Computed values

- olivine NaYGeO$_4$, calculated at 600 K: DFT-r2SCAN κ$_L$ along a 2.3 W/m·K, κ$_{ph}$ ∥ b 3.1 W/m·K, lattice thermal conductivity κ$_l$ in the c direction 2.5 W/m·K
- VNi2Zn [P4/mmm]: DFT-r2SCAN ħω_p,a 5.0 eV, ω$_p$ (E ∥ c) 5.4 eV
- FeCo$_2$Pt$_6$Ni$_3$ [C2/m]: DFT-PBEsol mixing energy relative to FePt$_2$Ni and CoPt$_2$Ni in the P4/mmm structure 3.671 meV atom⁻¹, ν$_{VRH}$ 0.304, longitudinal wave velocity of the polycrystalline aggregate 4.964 km s⁻¹, polycrystalline shear wave velocity 2.633 km s⁻¹, Debye temperature from elastic constants 372.4 K
- Rb$_2$Be$_2$Si$_2$O$_7$ [Pnn2]: DFT-r2SCAN G-modulus 23.7 GPa, E-modulus 62.1 GPa, Poisson ratio 0.31, density 3.11 g/cm^3, inverse volume compressibility 49.9 GPa, elastic anisotropy (universal index) 6.3; vs experiment: density 3.2 g/cm³ (single crystal)
- ScCo6P4 [P-6m2]: DFT-r2SCAN Sc 3d partial density of states at the Fermi level per eV per Sc atom 0.036, Co 3d partial density of states at the Fermi level per eV per Co atom 0.099, P 3p partial density of states at the Fermi level per eV per P atom 0.021
- RhAsTe [P2$_1$3]: DFT-r2SCAN Pugh ratio (K/G) 1.53, longitudinal sound velocity 5.33 km s⁻¹, transverse acoustic velocity 3.15 km s⁻¹, average sound speed v$_{avg}$ 3.49 km s⁻¹, θ$_{Debye}$ 383 K, minimum lattice contribution to the thermal conductivity 0.88 W/m·K
- CaAg [Cmcm]: DFT-HSE06 (remark: without LO-TO splitting) maximum zone-center phonon frequency (no LO-TO splitting) 166 cm⁻¹
- V$_{12}$Al$_3$Sb [Pmmm]: DFT-r2SCAN net spin moment with SOC 0.41 μB per formula unit
- Pb$_2$AlNbO$_6$ [Fm$\bar{3}$m]: DFT-r2SCAN average volume per atom 12.1 A^3/atom
- Na2ZnF5 [Immm]: DFT-r2SCAN electronic DOS at the Fermi energy 0.24 per eV per atom
- Mg$_2$GaAl$_2$ [P2/m]: r²SCAN+D3(BJ) electronic density of states near the Fermi level (within about 0.2 eV) 0.362 states/eV per atom
- titanite-type CaSi$_2$O$_5$: DFT-r2SCAN computed band-gap energy 5.84 eV
- ordered ZrSe$_{1.5}$S$_{0.5}$ [Pmn2$_1$]: r²SCAN+rVV10 root mean square displacement (RMSD) of S along the crystallographic a axis at 298 K 0.086 Å, rms vibrational amplitude of S in the b direction at 298 K 0.093 Å, square root of the c-axis mean-square displacement (MSD) of S at 298 K 0.099 Å
- Y$_2$ScSb$_3$ [C2/m]: r²SCAN+rVV10 interband ε$_2$ at 3 eV 12, interband ε$_2$ at 5 eV 9.2
- Ba$_3$Sc$_2$TeO$_9$ [P6$_3$mc]: DFT-r2SCAN static dielectric constant 23.5
- ZrSeI [Pmmn]: r²SCAN+rVV10 CIELAB lightness L* 61, CIE 1976 a* coordinate -8, b* 1, colour coordinate C* (CIELAB) 8
- tetragonal titanium rhodium zinc boride Ti2Rh5ZnB2 [P4/mbm, #127]: DFT-r2SCAN electronic DOS at the Fermi energy 0.24 per eV per atom
- YRhBi$_2$ [I4/mmm]: r²SCAN+rVV10 interband ε$_2$ at 3 eV 12, interband ε$_2$ at 5 eV 7.0
- BaHfN2 [P4/nmm], (101) surface, ending in Ba over N, from the bulk band edges: DFT-r2SCAN E$_{vac}$ − E$_{CBM}$ 0.98 eV
- AgScP$_2$S$_6$ [P$\bar{3}$1c], n-type carriers: HSE06 with spin–orbit coupling S at carrier concentration 1e+18 cm⁻³ and T = 900 K -788 uV/K, S at carrier concentration 1e+19 cm⁻³ and T = 900 K -589 uV/K, S at carrier concentration 1e+20 cm⁻³ and T = 900 K -390 uV/K, S at carrier concentration 1e+21 cm⁻³ and T = 900 K -188 uV/K
- CuSnP$_2$ [I$\bar{4}$2d]: DFT-r2SCAN mean Bader basin volume V$_{Bader}$ of Cu 14.3 Å3, mean Bader basin volume V$_{Bader}$ of Sn 21.9 Å3, mean Bader basin volume V$_{Bader}$ of P 24.0 Å3
- Na$_6$VBr$_6$Cl$_2$ [Fm$\bar{3}$m]: r²SCAN+U+rVV10 magnetic transition temperature from mean-field theory (MFT) 0.66 K, Θ$_{CW}$ -2.0 K, magnon bandwidth W 0.23 meV
- Y$_3$Mg$_3$Ir$_2$Ga [P$\bar{6}$2m]: DFT-r2SCAN occupation n_4p per Ga atom 3.4, centre of gravity of the occupied Ga 4p states with respect to the Fermi energy -2.10 eV
- Mn$_2$ZnGa [P4/mmm]: DFT-r2SCAN average volume per atom 14.2 A^3/atom
- MgBaSi [P4/nmm]: PET-OMAD-S (machine-learned potential) average volume per atom 28.6 A^3/atom; vs experiment: volume 27.88 Å³/atom (diffraction)
- CuAu-ordered Ga2SbAs [P-4m2], electrons: r²SCAN with spin–orbit coupling (remark: The undoped crystal's own electrons and holes change the coefficient by 10 μV/K or more up to 10¹⁸ per cm³ at 600 K and up to 10¹⁹ at 900 K, and the second set's often at heavier doping and lower temperature too. Those values hang on the gap, and on giving electrons and holes the same relaxation time. r2SCAN usually makes a gap too narrow. HSE06 gives these bands a gap of 0.47 eV) maximum PF/τ at 300 K with a Seebeck coefficient of at least 100 μV/K in magnitude 3.4 ×10¹⁰ W/(m K² s), maximum PF/τ at 600 K with a Seebeck coefficient of at least 100 μV/K in magnitude 11 ×10¹⁰ W/(m K² s), maximum PF/τ at 900 K with a Seebeck coefficient of at least 100 μV/K in magnitude 27 ×10¹⁰ W/(m K² s)
- tetragonal WSi2 [I4/mmm]: DFT-PBEsol average volume per atom 13.4 A^3/atom; vs experiment: volume 13.48 Å³/atom (diffraction)
- SrMg$_3$Cd$_2$ [P6/mmm]: DFT-r2SCAN magnetic moment 0.00 μ_B/atom
- amorphous AlN, $\mathrm{Ni_{Al}}$, avg. over sites: DFT-HSE06 (remark: this method failed its lab check in oxides; a learned potential made the glass) Anderson effective correlation energy U for the -1 charge state 2.30 eV
- Ta3B4 [Immm]: PBEsol with spin–orbit coupling ρ$_a$(300 K) 9.0 μΩ·cm, ρ (I ∥ b) at 300 K 11 μΩ·cm, resistivity ρ$_c$ at T = 300 K 12 μΩ·cm
- K2Pb2Ge2O7 [P-3]: DFT-r2SCAN mean Bader basin volume V$_{Bader}$ of K 19.6 Å3, mean Bader basin volume V$_{Bader}$ of Pb 27.7 Å3, mean Bader basin volume V$_{Bader}$ of Ge 8.2 Å3, mean Bader basin volume V$_{Bader}$ of O 16.9 Å3
- Cu2SnTe3 [Imm2], (010) surface: r²SCAN+rVV10 specific surface energy 0.44 J m-2